{"compound": "monoclinic Sr8Ir2In", "space_group": "C2/m, monoclinic", "method": "DFT-r2SCAN", "remark": "elastically unstable", "46 component of the elastic stiffness tensor in Voigt notation [GPa]": -2.8}
{"compound": "tetragonal nickel antimonate", "space_group": "P42/mnm, tetragonal", "method": "DFT-HSE06", "calculated band gap [eV]": 2.9, "experiment": "NiSb2O6 (tetragonal trirutile, P42/mnm): band gap 3.2 eV (powder, nanostructure, UV-vis absorption)"}